Calculated properties

PBEsol predicts that YRh₃C [Pm3̄m] has a density of 9.716 g/cm³, a mean distance to the nearest neighbour of 2.231 Å, a lattice constant a of 4.121 Å and a mean distance from the C site to its 6 nearest neighbours of 2.061 Å. Experimentally, it has a = 4.126 Å (powder).
PBE predicts that LaBiAl₂O₆ [I4̄2m] has a mean electronic relative permittivity of 5.969.
r2SCAN predicts that ZrNi2Si2 [I4/mmm] has a density of 6.48 g/cm³, a cohesive energy of 5.71 eV/atom and a states at Fermi level of 0.51 per eV per atom.
r2SCAN+rVV10 gives imiterite (Ag₂HgS₂) [P2₁/c] a volume of 20.2 Å³ per atom. As measured, it has a volume of 20.34 Å³/atom (diffraction).
r2SCAN+rVV10 gives UB₂O₆ (uranyl metaborate) [Cm] a formation energy of -2.88 eV per atom. In the lab, UB2O6 (C2/c) shows a formation enthalpy of -2543 kJ/mol, or -2.928 eV/atom (298.15 K, reaction calorimetry).
r2SCAN predicts that TiGeO₄ [Pmn2₁] has a formation energy of -2.56 eV per atom.
HSE06 gives SrMn₂Sb₂ [P3̄m1] a calculated band gap of 0.87 eV.
PBE predicts that vacancy-ordered double perovskite rubidium hexachlorostannate [Fm3̄m] has a net magnetic moment of 0.00 μB per atom.
r2SCAN+rVV10 predicts that Tl₂CdSnS₄ [I4̄2m] has a net magnetic moment of 0.00 μB per atom.
r2SCAN gives InGaO3 [Ibca] a net magnetic moment of 0.00 μB per atom.
HSE06 predicts that Be2PtSe3 [P-4m2] has a calculated least direct gap of 2.08 eV.
r2SCAN+rVV10 gives As₂O₂S [Pmn2₁] a density of 3.81 g/cm³, an energy above competing phases of 61 meV/atom and a cohesive energy of 3.84 eV/atom.